Computed values

PBEsol+U run on cubic double perovskite WMnSr2O6 finished: largest on-site spin moment = 4.112 μB; vs lab value: WMnSr2O6 (P21/c): ordered moment = 4.54 μB (for Mn, 2.4 K, neutron powder diffraction)
BEEF-vdW run on ZnMnAgAsTe4 (space group I-4, no. 82), on the lattice of AgLiMnAsTe4 finished: largest on-site spin moment = 4.180 μB
DFT (PBEsol) run on TbNaSe2 (space group R-3m, no. 166) finished: largest on-site spin moment = 5.758 μB
AM05 run on CsOsF6 (space group R-3m), +1% uniaxial strain along [1-100], other dimensions held finished: largest on-site spin moment = 1.954 μB, E(ε) − E(0) = 0.141 meV per atom, uniaxial tensile stress (negative in compression) = 0.236 GPa